Simulation summary

r²SCAN run on rhombohedral BiMg2SbO6 (space group #146) (remark: without LO-TO splitting) finished: ω_max(Γ) = 668 cm-1
r²SCAN run on MgBeSiO4 (space group Pnma) (remark: without LO-TO splitting) finished: ω_max(Γ) = 1028 cm-1
GGA-PBEsol run on rhombohedral Ba2Au (space group #166) (remark: without LO-TO splitting) finished: ω_max(Γ) = 88 cm-1
GGA-PBEsol run on tetragonal NbPt6Ga (space group #123) (remark: without LO-TO splitting) finished: ω_max(Γ) = 217 cm-1
r²SCAN run on tetragonal Ga2AlP3 (space group #119), under 1.5 GPa pressure (remark: without LO-TO splitting) finished: ω_max(Γ) = 462 cm-1
r²SCAN run on orthorhombic CsBe4(BO3)3 (space group #62) (remark: without LO-TO splitting) finished: ω_max(Γ) = 1495 cm-1
rVV10 run on monoclinic PdSe2 (space group #14), -1% (001) biaxial strain (remark: without LO-TO splitting) finished: ω_max(Γ) = 232 cm-1; vs experiment: unstrained PdSe2 (orthorhombic puckered pentagonal layered, Pbca): highest zone-centre phonon = 271.5 cm⁻¹ (300 K, Raman)
HSE06+D3(BJ) run on monoclinic C16H6N4O4 (space group #4), under 6 GPa pressure (remark: doubtful: the cell isn't fully relaxed; without LO-TO splitting) finished: ω_max(Γ) = 3393 cm-1
rev-vdW-DF2 run on AuSnSb2 (space group Cmmm), at 1 GPa (remark: without LO-TO splitting) finished: ω_max(Γ) = 136 cm-1
r²SCAN+U run on perovskite KUO3 (remark: without LO-TO splitting) finished: ω_max(Γ) = 442 cm-1
HSE run on orthorhombic WRu3 (space group #65), fixed WMo3 cell (remark: without LO-TO splitting) finished: ω_max(Γ) = 156 cm-1
r²SCAN run on CdZn4Se4Te (space group Imm2) (remark: without LO-TO splitting) finished: ω_max(Γ) = 228 cm-1
PET-OMat-S (machine-learned potential) run on Ta3Mo2CN4 (space group P3m1) (remark: without LO-TO splitting) finished: ω_max(Γ) = 690 cm-1
MACE-MPA-0+D3(BJ) (machine-learned potential) run on trigonal InGa3Te3S (space group #156), under 1 GPa pressure (remark: without LO-TO splitting) finished: ω_max(Γ) = 266 cm-1
GGA-PBEsol run on L12 TiPd3 (space group #221), +0.75% (111) biaxial strain (remark: without LO-TO splitting) finished: ω_max(Γ) = 218 cm-1
r²SCAN run on orthorhombic Mo2CoB2 (space group #71) (remark: without LO-TO splitting) finished: ω_max(Γ) = 634 cm-1
PBE0 run on orthorhombic CsRb2NaF4 (space group #44) (remark: without LO-TO splitting) finished: ω_max(Γ) = 305 cm-1
SevenNet-0 (machine-learned potential) run on Hf6GaP2 (space group P-62m) (remark: without LO-TO splitting) finished: ω_max(Γ) = 287 cm-1
BEEF-vdW run on rock-salt EuS (remark: without LO-TO splitting) finished: ω_max(Γ) = 177 cm-1; vs experiment: zone-centre TO phonon = 186.5 cm⁻¹ (cubic, 2 K, IR measurement)
r²SCAN+rVV10 run on trigonal ZrSn2S2Se4 (space group #156) (remark: without LO-TO splitting) finished: ω_max(Γ) = 335 cm-1
r²SCAN+rVV10 run on rhombohedral AlAsO3 (space group #148) (remark: without LO-TO splitting) finished: ω_max(Γ) = 811 cm-1
GGA-PBEsol run on orthorhombic Ba2SrO3 (space group #63), under 3 GPa pressure (remark: without LO-TO splitting) finished: ω_max(Γ) = 460 cm-1
GGA-PBEsol run on rhombohedral Au3NbSe3Te (space group #160) (remark: without LO-TO splitting) finished: ω_max(Γ) = 270 cm-1
r²SCAN run on orthorhombic TaNbGe (space group #69), ε = +2% along [001], all other strain components zero (remark: without LO-TO splitting) finished: ω_max(Γ) = 290 cm-1
r²SCAN+rVV10 run on monoclinic Se3S2 (space group #9) (remark: without LO-TO splitting) finished: ω_max(Γ) = 424 cm-1
r²SCAN+rVV10 run on trigonal Sb2Te3 (space group #164) (remark: without LO-TO splitting) finished: ω_max(Γ) = 175 cm-1; vs experiment: Sb2Te3 (rhombohedral, R-3m): highest zone-centre phonon = 165 cm⁻¹ (Raman spectroscopy)
N12 run on SrTiIrIn (space group F-43m) (remark: without LO-TO splitting) finished: ω_max(Γ) = 201 cm-1
r²SCAN run on hexagonal Na3Ca3InP4 (space group #186) (remark: without LO-TO splitting) finished: ω_max(Γ) = 334 cm-1
r²SCAN+U run on monoclinic Li2UBr6 (space group #12) (remark: without LO-TO splitting) finished: ω_max(Γ) = 260 cm-1
GGA-PBEsol run on orthorhombic Sb2O5 (space group #43), -2% (001) biaxial strain (remark: without LO-TO splitting) finished: ω_max(Γ) = 835 cm-1
HSE run on tetragonal Ir3In2Al (space group #123) (remark: without LO-TO splitting) finished: ω_max(Γ) = 365 cm-1
r²SCAN run on tetragonal Mn2Sn (space group #139) (remark: doubtful; without LO-TO splitting) finished: ω_max(Γ) = 218 cm-1